SrRh2Cu4 [I4/mmm] | r²SCAN | absorption of a small sphere in water (400 to 700 nm): 17 μm²/μm³ | absorption of a small sphere in water (700 to 1350 nm): 5.7 μm²/μm³
Cu2Si0.25Ge0.75Se3 [Cc], random alloy | HSE | gaps to the conduction edge at other points (zone-boundary point k = (0, 1, 0)): 0.98 eV
ScAlTeO6 [P-31c], tellurium-on-aluminum antisite defect (Te_Al) | r2SCAN with HSE06 band edges (remark: further charges may be stable) | zero phonon line (electron capture at charge +2): 2.68 eV | relaxation energy (electron capture at charge +2): 1.09 eV | mean phonon energy (electron capture at charge +2): 74 meV | lower bound on the Huang Rhys factor (electron capture at charge +2): 14.6 | classical barrier to nonradiative capture (electron capture at charge +2): 0.59 eV | emission peak if radiative (electron capture at charge +2): 1.60 eV
Sm2SiAt2 [R-3m] | r2SCAN+rVV10 (remark: 4f levels left out) | energy above hull: 0.0 meV/atom | density: 7.08 g/cm³ | formation energy with spin-orbit coupling: -1.119 eV/atom
RbPrSe2(10-14) on a B6P(10-11) substrate | r2SCAN+rVV10 | shortest distance across: 2.05 Å | interface dipole: -2.42 eV
La2Au [P-3m1] | r²SCAN | formation energy: -0.4 eV/atom
C10H16Cl2N4 [C2/c] | r2SCAN+rVV10 | electron density of states mass: 8.6 m_e | effective density of conduction states at 300 K: 6.3e+20 per cm³ | distance to the next conduction band: 0.00 eV | hole mass: 3.5 m_e | hole density of states mass: 8.0 m_e | effective density of valence states at 300 K: 5.7e+20 per cm³
NbPtGe [Pnma] | isotropic Eliashberg theory in r2SCAN | superconducting temperature by isotropic Eliashberg theory in r2SCAN: 6.4 K
ZrIr6Al5 [Cmmm] | r²SCAN | elastic constant (C44): 114 GPa | elastic constant (C55): 118 GPa | elastic constant (C66): 167 GPa
C2H4Li2N2O6S [P21/c] | r2SCAN+rVV10 | volume: 9 Å³/atom; vs experimental value: volume = 9.63 Å³/atom (110 K, diffraction)
AsPS4 [P-1] | r2SCAN+rVV10 | nearest neighbours (P–S): 1.98 Å | nearest neighbours (As–S): 2.30 Å
AgRuO4 [I-4] | r²SCAN (remark: may be too low, without LO-TO splitting) | highest phonon frequency: 847 cm-1
La2Fe2Al [Cmmm] | r²SCAN | electrons per atom (filled shells, Al 3p): 2.2 | band centre from the Fermi level (filled shells, Al 3p): -1.63 eV
3R-molybdenum sulfide selenide | HSE | electronic permittivity: 12.1 | refractive index: 3.48 | birefringence: 1.426 | reflectance below the gap: 0.307 | electronic polarisability: 10.9 Å³ per formula unit
V4S7 [P-3], element: S | r²SCAN | mean screening shift of S 2p3/2: -0.32 eV
AgZnF3 [R-3] | r²SCAN | electron density of states mass: 0.47 m_e | effective density of conduction states at 300 K: 8.1e+18 per cm³ | hole mass: 5.3 m_e | hole density of states mass: 13 m_e | effective density of valence states at 300 K: 1.2e+21 per cm³ | distance to the next valence band: 0.00 eV